Compound	Space group	System	Theory	Remark	Result	measured
CsRb3Na4Se2Te2	#107	-	DFT-PBEsol	-	mean atomic volume 34 Å³ per atom	-
La(SO4)Cl	#14	-	DFT (r2SCAN)	-	ε_∞ 3.15; ε_0 − ε_∞ 9.09; refractive index n 1.78; birefringence magnitude 0.028; normal-incidence reflectance below the band gap 0.078; electronic polarizability volume 11.0 Å³ per formula unit	-
C14H6AgN7O3	#8	n-type carriers	r2SCAN + spin-orbit coupling	The undoped crystal's own electrons and holes change the coefficient by 10 μV/K or more up to 10¹⁸ per cm³ at 900 K, and the second set's often at heavier doping and lower temperature too. Those values hang on the gap, and on giving electrons and holes the same relaxation time. r2SCAN usually makes a gap too narrow. HSE06 gives these bands a gap of 2.79 eV	peak τ-scaled power factor σS²/τ at 300 K 10 ×10¹⁰ W/(m K² s); peak τ-scaled power factor σS²/τ at 600 K 14 ×10¹⁰ W/(m K² s); peak τ-scaled power factor σS²/τ at 900 K 13 ×10¹⁰ W/(m K² s)	-
I4/mmm Pt2Si(100) on P63/mmc GaSe(0001)	-	-	r2SCAN+rVV10	-	shortest nearest-neighbor distance across the interface 2.64 Å; interface dipole potential 0.94 eV	-
Bi2Sn3Te6	#166	-	r2SCAN+rVV10	-	effective mass of holes in the a–b plane 0.23 m_0; m*_h,∥c 1.2 m_0	-
BaAu2BiSb	#129	-	r2SCAN+rVV10	-	ω_p 4.18 eV; Fermi-surface rms average of v_F 6.92 ×10⁵ m/s; product of electrical resistivity ρ and carrier mean free path λ 21.1 ×10⁻¹⁶ Ω m²; minimum plasma energy ħω_p 2.40 eV; Drude plasma energy (maximum over directions) 4.83 eV; ρλ product along the best axis 16.2 ×10⁻¹⁶ Ω m²	-
Re(10-11)/SeO2(100) stack	-	-	r2SCAN+rVV10	-	shortest nearest-neighbor distance across the interface 1.90 Å; interface dipole potential -0.994 eV	-
Zr6Mn2FeRh3	#65	-	MACE-MPA-0 (machine-learned potential)	-	B_0 138 GPa	-
CaRh3GaGe	#187	-	DFT (r2SCAN)	-	unscreened Drude plasma energy 5.62 eV; smallest principal Drude plasma energy ħω_p 3.10 eV; lowest plasmon energy ħω_pl 12.41 eV; quasi-static Q_LSPR (−ε_1/ε_2) at 633 nm 0.34; α_s (opaque sample) 37 %; visible light transmission (VLT) through a 10 nm film 31 %	-
4H-SiC	P63mc	Al on Si's site next to interstitial C	DFT (r2SCAN)	-	binding energy (positive means attraction) for (Al(Si)–C(i))^{•} formed from Al(Si)′ + C(i)^{••} 1.33 eV; binding energy (positive means attraction) for (Al(Si)–C(i))^{×} formed from Al(Si)′ + C(i)^{•} 0.80 eV; binding energy (positive means attraction) for (Al(Si)–C(i))′ formed from Al(Si)′ + C(i)^{×} 0.29 eV; binding energy (positive means attraction) for (Al(Si)–C(i))′′ formed from Al(Si)′ + C(i)′ -0.19 eV	-
Tb4PtZn3	P4/mmm	-	DFT (r2SCAN)	-	B_0 75 GPa	-
TlPt2Se3	P-3m1	I on Se's site, in the growth that favours it most	r2SCAN with HSE06 band edges	further charges may be stable	defect formation energy at the valence band maximum (q = +1) 0.81 eV; defect formation energy at the valence band maximum (q = 0) 1.50 eV	-
Li2NiTiO4	P2/m	-	hybrid DFT (HSE06)	-	calculated VBM–CBM gap 3.1 eV	-
Ni9GeSb2	#123	-1% uniaxial strain along [001]	DFT (r2SCAN)	-	⟨ε_⊥⟩ 0.356 %	-
Ga3AlO6	#2	Al vacancy	r2SCAN with HSE06 band edges	-	number of unpaired electrons per defect of charge -2 1; number of unpaired electrons per defect of charge -3 0.00	-
Ca2NiNb2O8	#15	-	r2SCAN+U	-	mean atomic volume 12 Å³ per atom	-
Ba2MgGe2O7	P-421m	-	r2SCAN+rVV10	-	conduction-band density of states effective mass 0.42 m_0; density of states effective mass of holes m_dh 16.50 m_0; minimum CB to CB+1 separation ΔE_min around the CBM 1.81 eV; effective electron mass m_n* in the direction of lowest mass 0.41 m_0; electron effective mass in the heaviest direction 0.45 m_0; absolute CBM offset between spin channels 0.00 eV	-
V2Ru3Zn	#123	-	DFT (r2SCAN)	-	Zn NQCC (absolute value) 2.34 MHz; highest Zn NQR frequency 0.703 MHz	-
AlB2(10-11)/Sr2Nb2O7(010) stack	-	-	r2SCAN+rVV10	-	shortest nearest-neighbor distance across the interface 1.82 Å; interface dipole potential 0.381 eV	-
Nb2Pd9Bi	#123	-	DFT-PBEsol	-	average DOS within approximately ±0.4 eV of the Fermi level 0.731 states/eV per atom	-
wurtzite InSb	-	-	PET-OMAD-S+D3(BJ) (machine-learned potential)	-	mean atomic volume 33 Å³ per atom	InSb (F-43m): volume = 33.98 Å³/atom (diffraction)
Ba4Pd2PtO10	P21/c	-	r2SCAN shifted to the HSE06 gap	-	calculated E_onset − E_g 0.01 eV; direct-transition absorption onset at α = 10 × 10⁴ cm⁻¹ 2.69 eV; direct contribution to the absorption coefficient at 589 nm 0.00 per μm; η_max of an ideal 0.5 μm thick solar cell (direct transitions only) 15.3 %	-
Li3FeN2	#122	-	hybrid DFT (HSE06)	-	largest site-resolved magnetic moment 3.54 Bohr magnetons; saturation magnetic polarisation J_s 0.00 T; energy by which FM order is favored over the best competing order -461 meV per magnetic atom	-
BaHBrCl	Pm	at 2 GPa	SevenNet-l3i5 (machine-learned potential)	-	lowest q = 0 optical phonon frequency ν_opt (minus sign if imaginary) 41.52 cm^-1	-
amorphous SiO2-Y2O3 (molar ratio 82.4:17.6)	-	-	r2SCAN+rVV10	a learned potential made the glass	volumetric mass density 3.26 g/cc	-
Y5Sc4Pt4	I4/m	-	DFT (r2SCAN)	-	total spin magnetic moment with spin-orbit coupling 1.02 μB per formula unit	-
Sr2EuCu2GaO7	Ima2	-	r2SCAN+U	-	distance to the convex hull 0.0 meV per atom; crystal density 6.18 g/cc	-
LiSrAs	#62	at 600 K	DFT (r2SCAN)	-	median mean free path (MFP) of heat-conducting phonons 7.7 nm; κ-weighted median phonon speed 2.4 km/s; median heat-carrier lifetime 3.2 ps	-
BiGeF7	#4	-	DFT (r2SCAN)	-	static dielectric constant 11	-
NaCm2F8	C2/m	-	DFT (r2SCAN)	-	Cm magnetic moment 6.05 Bohr magnetons	-
HgNi2F6	#162	-	r2SCAN+U	-	Néel transition temperature 1.8 K; magnetic transition temperature from mean-field theory (MFT) 2.8 K; Weiss temperature θ_W -7.1 K; magnon bandwidth W 0.94 meV; maximum spin wave speed c_max 0.36 km/s; lowest magnon propagation speed 0.19 km/s	-
Ga-III	-	-	DFT (r2SCAN)	-	lattice parameter a 2.810 Å; lattice parameter c 4.520 Å; crystal density 6.489 g/cc; average nearest-neighbor distance ⟨d_NN⟩ 2.810 Å; minimum interatomic distance 2.810 Å	Ga (Cmce): density = 5.904 g/cm³ (near STP)